Computed values

Compound	Symmetry	Case	Theory	Remark	Volume per atom [Å^3/atom]	expt.
cubic Sc3ZrAu4	Im-3m, cubic	-	r2SCAN	-	19.6	-
trigonal SrZnAsH	P3m1, trigonal	-	r2SCAN	-	18.6	-
Ge2Sn2S5Se3	P3m1	at 2 GPa	HSE06+D3	-	21.3	-
monoclinic BaGa4Se7 (BGSe)	Pc, monoclinic	-	HSEsol	-	26.0	volume = 26.01 Å³/atom (93 K, diffraction)
triclinic Pd4Cu5Si	P-1, triclinic	-	r2SCAN	-	12.9	-
TiRhZn	P4mm	-	r2SCAN	-	14.5	-
tetragonal BaCoCm2S5	I4/mcm, tetragonal	-	r2SCAN	-	22.6	-
Mg3Al2O6	R3m	-	SevenNet-l3i5 (machine-learned potential)	-	10.8	-
Dy5P4S	I4/m	-	r2SCAN	-	22.4	-
tetragonal HfPdAu	I4mm, tetragonal	-	BEEF-vdW	-	18.1	-
Mn5Al2Si3	P4/m	-	r2SCAN	-	12.6	-
LuMn4Al8	I4/mmm	-	r2SCAN	-	15.2	-
orthorhombic Sr3LaRuZnO8	Amm2, orthorhombic	+1.6% biaxial strain parallel to (100)	MACE-MPA-0+D3(BJ) (machine-learned potential)	-	14.2	-
monoclinic CsH2N	Cm, monoclinic	+2% biaxial strain parallel to (100)	PET-MAD-S 1.6 (machine-learned potential)	doubtful: it relaxed to a cell whose proportions differ from the given one's by over 8%	18.2	-
rhombohedral AuIn2Sn2Sb	R-3m, rhombohedral	-	r2SCAN	-	25.7	-
monoclinic Sr2CdGeN	P21/m, monoclinic	-2% biaxial strain parallel to (001)	r²SCAN+D3(BJ)	-	23.9	-
monoclinic MgNb2O6 (magnesium niobate)	C2/m, monoclinic	-	MACE-MPA-0 (machine-learned potential)	doubtful: the cells may differ in a second way, such as a distortion that only some of them made, so their differences needn't come from the stated change	13.0	MgNb2O6 (Pbcn): volume = 11.31 Å³/atom (diffraction)
monoclinic Cs2Ag2HgAs2	C2/m, monoclinic	-	r2SCAN	-	40.2	-
BAs	P63mc	-	r²SCAN+rVV10	-	13.6	BAs (F-43m): volume = 13.63 Å³/atom (diffraction)
orthorhombic Cu2SiTe2Se	Cmc21, orthorhombic	-	r²SCANh	-	24.1	-
MnGe	P63/mmc	no spin	r2SCAN	-	13.2	-
monoclinic CuGeSe3	P21/m, monoclinic	-	r²SCAN+rVV10	-	23.7	-
Y4Fe3CoB4	P-42m	-	r2SCAN	-	15.8	-
rhombohedral ZrNbC2	R-3m, rhombohedral	-	r2SCAN	-	12.1	-
tetragonal Ba2MgSe2Cl2	I4/mmm, tetragonal	-	PET-OMAD-S (machine-learned potential)	-	29.7	-
rhombohedral YNiAuZn	R3m, rhombohedral	+1.5% biaxial strain parallel to (0001)	MS-PBEl	-	18.6	-
hexagonal SrSb2O(BO3)2	P63/m, hexagonal	-	r²SCAN+rVV10	-	13.0	-
tetragonal Ge5SbTe4	I4/mmm, tetragonal	-	r²SCAN+rVV10	-	25.5	-
monoclinic CsPu3F10	Cm, monoclinic	-	r2SCAN	-	16.2	-
monoclinic Ac2YTl3Te6	C2/m, monoclinic	-	PET-MAD-S 1.6 (machine-learned potential)	-	38.7	-
bct silicon	I4/mmm, tetragonal	pressure: 2 GPa	r²SCAN+rVV10	-	20.7	Si (Fd-3m) at ambient pressure: volume = 20.02 Å³/atom (298 K, diffraction)
orthorhombic SrSc2O4 (strontium scandate)	Pnma, orthorhombic	-	rigid-ion Morse (force field)	-	12.5	-